First-principles data

GGA-PBEsol gives rock-salt NbC (space group Fm-3m) a density of states N(E) averaged over approximately EF ± 0.2 eV of 0.359 states/eV per atom, a mean carrier speed at the Fermi energy of 8.233 10⁵ m/s, an unscreened plasma energy averaged over polarisation directions of 7.565 eV and a ρ0λ averaged over transport directions of 7.100 10⁻¹⁶ Ω m².
r²SCAN predicts that pyrochlore Hg2Ru2O7 has a largest local moment of 1.30 Bohr magnetons, a μ_0M_s of 0.00 T and an energy of the lowest non-ferromagnetic order relative to the ferromagnetic state of -119 meV per magnetic atom.
HSE gives KTaSiS5 (space group #1) a theoretical energy gap of 1.94 eV.
r²SCAN gives SrCd2Ga2 (space group I4/mmm) a highest zone-centre vibrational wavenumber excluding the longitudinal-optical (LO) shift of 214 1/cm, a lowest optic-mode frequency ω_opt,min of 67 1/cm and a ν(Sr) for oscillation in unison with its own images of 96 1/cm.
PBEsol+DMFT at 600 K, paramagnetic gives Li4MgNi3O8 (space group R-3m) (double counting: following, kelvin: 600) a PM-state E_gap (DMFT) of 0.0 eV, a m*/m_band (DMFT) of 2.3, a Sommerfeld coefficient γ per formula unit from DMFT of 48.5 mJ/(mol K²), a largest dynamically screened local magnetic moment along a single axis in the paramagnetic phase (DMFT) of 0.6 Bohr magnetons and a maximum root-mean-square z component of the instantaneous local moment in DMFT of 1.28 Bohr magnetons.
PET-MAD-S 1.6 (machine-learned potential) predicts that In5GaP3As3 (space group Cm) has a minimum optical phonon frequency ω_min at the Γ point (imaginary modes negative) of 49.87 1/cm.
r²SCAN+rVV10 gives Li2BaGe2 (space group #139) a formation energy of -0.51 eV atom⁻¹.
rVV10 predicts that a free-standing 2D crystal of PbGeSe2Te (two monolayers stacked with a 180° twist, selenium above selenium) has a density of states N(E) averaged over approximately EF ± 0.2 eV of 0.666 states/eV per atom and an interlayer binding energy of the bilayer of 0.601 J/m^2.
HSE predicts that PdSeS (space group Pc) has a theoretical smallest direct gap of 1.59 eV. When PdSeS (alloy, Pbca) is measured, the band gap is 0.65 eV.
r²SCAN predicts that V2GaN (space group #194) has a theoretical density of 6.68 g/cm^3, an E_hull (compound itself excluded from the hull) of 0 meV/atom and an energy of cohesion of 5.10 eV atom⁻¹.
r²SCAN predicts that HfV3N4 (space group #123) has a cell volume per atom of 9.6 Å³/atom.
PET-OMat-S (machine-learned potential) predicts that WMoIrCu (space group Pmm2) has a minimum optical phonon frequency ω_min at the Γ point (imaginary modes negative) of 94.54 1/cm.